Computed values

crystal & space group & system & functional & remark & result & measured \\
\hline
Sr2IrO4 & I4/mmm & - & r2SCAN meta-GGA & - & highest mode slope 11.3 cm-1/GPa; highest mode Gruneisen parameter 2.44; least Gruneisen parameter of modes from 50 cm-1 0.82; bulk modulus 147 GPa & Sr2IrO4 (I41/acd): bulk modulus 162 GPa (20 K, synchrotron powder XRD in a diamond anvil cell with helium) \\
Ga0.109Al0.891As & F-43m & random alloy & HSE06 hybrid DFT & - & calculated band gap 2.08 eV & - \\
Bi2MgHfO6 & P21/c & at 300 K & r2SCAN meta-GGA & - & median free path (heat carriers) 23 nm; median speed (heat carriers) 2.2 km/s; median lifetime (heat carriers) 8.5 ps & - \\
Pd3Ag4Au4 & Amm2 & - & r2SCAN meta-GGA & - & electrons per atom (filled shells, Pd 4d) 9.5; band centre from the Fermi level (filled shells, Pd 4d) -2.07 eV; electrons per atom (filled shells, Ag 4d) 9.9; band centre from the Fermi level (filled shells, Ag 4d) -4.43 eV; electrons per atom (filled shells, Au 5d) 9.8; band centre from the Fermi level (filled shells, Au 5d) -3.99 eV & - \\
KAg$_3$Cd(CN)$_6$ & P312 & - & r2SCAN meta-GGA & - & field gradient Vzz (Cd) -1.51 ×10²¹ V/m²; field gradient's asymmetry (Cd) 0.00; field gradient Vzz (C) -6.22 ×10²¹ V/m²; field gradient's asymmetry (C) 0.05; field gradient Vzz (N) -6.78 ×10²¹ V/m²; field gradient's asymmetry (N) 0.03 & - \\
Na$_2$PdP$_2$O$_7$ & C2/c & conduction-band electrons & r²SCAN with spin–orbit coupling & The electrons are so heavy that they may hop rather than move in bands, which the calculation assumes & highest power factor over relaxation time (300 K) 8.0 ×10¹⁰ W/(m K² s); highest power factor over relaxation time (600 K) 7.9 ×10¹⁰ W/(m K² s); highest power factor over relaxation time (900 K) 7.0 ×10¹⁰ W/(m K² s) & - \\
C$_{22}$H$_{24}$O$_{16}$Pr$_2$ & P$\bar{1}$ & - & r²SCAN+rVV10 & - & elastic constant (C44) 11.6 GPa; elastic constant (C55) 1.8 GPa; elastic constant (C66) 6.8 GPa; elastic constant (C14) -3.9 GPa; elastic constant (C15) -2.6 GPa; elastic constant (C16) -0.2 GPa & - \\
Sc2PdPtGa4 & Amm2 & - & r2SCAN meta-GGA & - & unscreened plasma energy of free electrons 4.23 eV; least unscreened plasma energy over polarisations 3.71 eV; lowest plasmon 14.40 eV; sunlight absorbed by an opaque piece 44 %; daylight through a 10 nm film 24 %; width of hyperbolic range 0.00 eV & - \\
ScAlCr$_2$O$_6$ & R3 & - & r²SCAN+U & - & rms displacement at 298 K (O, c) 0.066 Å; rms displacement at 298 K (O, perpendicular to c) 0.062 Å & - \\
half-Heusler ScPdSb & F-43m & Sb vacancy & r²SCAN with HSE06 band edges & further charges may be stable & transition level above valence band (+1/0) 0.11 eV; transition level below conduction band (+1/0) 0.36 eV & - \\
Hf$_4$MnRu$_3$ & Pmmm & - & r2SCAN meta-GGA & - & states at the Fermi level per eV per atom of its element (Hf 5d) 0.17; states at the Fermi level per eV per atom of its element (Mn 3d) 0.76; states at the Fermi level per eV per atom of its element (Ru 4d) 0.15 & - \\
CrF$_5$ & P2$_1$ & - & r²SCAN+U+rVV10 & - & bulk over shear modulus 1.45; longitudinal sound speed 2.98 km/s; transverse sound speed 1.78 km/s; mean sound speed 1.97 km/s; Debye temperature 252 K; minimum lattice thermal conductivity 0.67 W/(m K) & - \\
CdInPS & R3m & vacant indium site & r²SCAN+rVV10 with HSE06 band edges & further charges may be stable & unpaired electrons (charge +3) 0.00; unpaired electrons (charge +1) 0.00; unpaired electrons (charge -1) 0.00; unpaired electrons (charge -2) 1; unpaired electrons (charge -3) 0.00 & - \\
YVO3 & Pnma & (100) surface, ending in 2 O over Y & r²SCAN+U & - & tensile surface stress averaged over directions 0.2 N/m & - \\
Pd$_2$Bi & I4/mmm & - & r2SCAN meta-GGA & - & quadrupole coupling size (Bi) 287 MHz; highest NQR line (Bi) 47.9 MHz & - \\
ordered Hg$_{0.75}$Zn$_{0.25}$S$_{0.5}$Te$_{0.5}$ & Pmm2 & ε$_{biax}$ = +2.4% in the (001) plane & Stillinger-Weber (force field) & - & energy relative to the unstrained cell 5.221 meV/atom; mean in-plane stress, positive in tension 1.254 GPa & - \\